{"formula": "YRhIr2B", "sg": "P4/mmm", "xc": "r2SCAN meta-GGA", "main component Vzz of the EFG tensor at Y [×10²¹ V/m²]": -2.06, "Y-site field-gradient asymmetry parameter": 0.00, "Rh-site field-gradient asymmetry parameter": 0.00, "main component Vzz of the EFG tensor at B [×10²¹ V/m²]": 0.38, "B-site field-gradient asymmetry parameter": 0.00}
{"formula": "KLiMnI4", "sg": "I-4", "xc": "r2SCAN+U+rVV10", "volume per atom [Å³/atom]": 38.9}
{"formula": "Hg2Sb3I", "sg": "C2/c", "xc": "r2SCAN+rVV10", "theoretical electronic band gap [eV]": 0.97}
{"formula": "NaGaTe2", "sg": "I4/mcm", "xc": "r2SCAN+rVV10", "energy above the hull (EAH) [meV/atom]": 0.0, "atomization energy per atom [eV atom⁻¹]": 3.00, "ρ_calc [g/cc]": 5.10, "energy of formation including the spin-orbit interaction [eV atom⁻¹]": -0.700}
{"formula": "AgCd2AlS4", "sg": "I-42m", "xc": "r2SCAN meta-GGA", "remark": "signs depend on the cell's orientation", "second-order non-linear optical coefficient d14 [pm/V]": -8.67}
{"formula": "Bi2As3P3S12", "sg": "Pm", "xc": "M06-HF", "theoretical electronic band gap [eV]": 5.38}
{"formula": "CH6BeCl3P", "sg": "Pc", "xc": "HSE06 hybrid DFT", "theoretical minimum direct band gap [eV]": 6.78, "theoretical band gap in the presence of spin-orbit coupling [eV]": 6.71}
{"formula": "LaSc2In2N5", "sg": "C2/m", "xc": "r2SCAN meta-GGA", "remark": "without LO-TO splitting", "highest optical phonon frequency at Γ [cm⁻¹]": 576}
{"formula": "RbPrTe4", "sg": "P4/nbm", "case": "(001) surface, ending in half a plane of Rb over 2 Te, from the bulk band edges", "xc": "HSE06 hybrid DFT", "remark": "The ionisation energy lies outside the usual range, so it may be wrong; 4f levels left out", "valence band maximum below the vacuum level [eV]": 1.74}
{"formula": "Ba2GeSe4", "sg": "P2_1/m", "xc": "r2SCAN+rVV10", "u_rms(Ba) along a at 298 K [Å]": 0.130, "root-mean-square displacement of barium atoms along b at 298 K [Å]": 0.140, "Ba c-axis RMS displacement at 298 K [Å]": 0.109, "u_rms(Ge) along a at 298 K [Å]": 0.109, "root-mean-square displacement of germanium atoms along b at 298 K [Å]": 0.108, "Ge c-axis RMS displacement at 298 K [Å]": 0.109}
{"formula": "Ho3Ag4Sn4", "sg": "Immm", "xc": "r2SCAN meta-GGA", "DOS(EF) [per eV per atom]": 0.21}
{"formula": "La2Cu2Ga3", "sg": "Cmcm", "xc": "r2SCAN meta-GGA", "Ga 4s electron count per atom (filled states)": 1.1, "barycentre of the filled part of the Ga 4s band referenced to the Fermi energy [eV]": -6.22, "Ga 4p electron count per atom (filled states)": 2.3, "barycentre of the filled part of the Ga 4p band referenced to the Fermi energy [eV]": -2.06}
{"formula": "Ca6Ag5Si", "sg": "Cmmm", "xc": "r2SCAN meta-GGA", "CIELAB lightness L*": 84, "colour parameter a*": 0.00, "colour coordinate b*": 15, "CIE 1976 a,b chroma": 15}
{"formula": "Mg2VWO6", "sg": "P2_1/c", "xc": "r2SCAN+U", "formation energy from the elements [eV atom⁻¹]": -2.56}
{"formula": "Na4MgTeO6", "sg": "C2", "case": "magnesium-site lithium", "xc": "r2SCAN with HSE06 band edges", "remark": "further charges may be stable", "E(0/1-) - E_VBM [eV]": 1.87, "E_CBM - E(0/1-) [eV]": 2.73}
{"formula": "Fe6O7F5", "sg": "C2", "xc": "r2SCAN+U", "C44 [GPa]": 53.8, "C55 [GPa]": 65.7, "C66 [GPa]": 48.3, "C15 [GPa]": 42.9, "C25 [GPa]": 41.4, "C35 [GPa]": 43.4}
{"formula": "Ti6C5N", "sg": "C2/m", "xc": "mBEEF", "N(E) within ~0.4 eV of EF [states/eV per atom]": 0.180}
{"formula": "Sr2IrGe", "sg": "R3m", "xc": "r2SCAN+rVV10", "volume per atom [Å³/atom]": 32.5}
{"formula": "NaSr2YF8", "sg": "I-4m2", "xc": "HSE06 hybrid DFT", "theoretical minimum direct band gap [eV]": 9.01, "theoretical band gap in the presence of spin-orbit coupling [eV]": 8.98}
{"formula": "In2Ga2BAs5", "sg": "I-4m2", "xc": "GFN1-xTB (tight binding)", "lowest zone-centre optic mode frequency (negative when imaginary) [cm⁻¹]": -31.03}
{"formula": "Ag2InAsS4", "sg": "P1", "xc": "r2SCAN meta-GGA", "formation energy from the elements [eV atom⁻¹]": -0.31}
{"formula": "K2Ti2O5", "sg": "C2/m", "xc": "r2SCAN meta-GGA", "bulk modulus B [GPa]": 69}
{"formula": "LaS", "sg": "P63/mmc", "experiment": "LaS (Fm-3m): band gap = 0 eV (a metal, no gap)", "xc": "HSE06 hybrid DFT", "theoretical electronic band gap [eV]": 0.00}
{"formula": "Mg6CrO8", "sg": "Fm-3m", "xc": "r2SCAN+U", "VBM offset between the two spin channels [eV]": 0.77, "opposite-spin conduction band edge above the CBM [eV]": 1.49}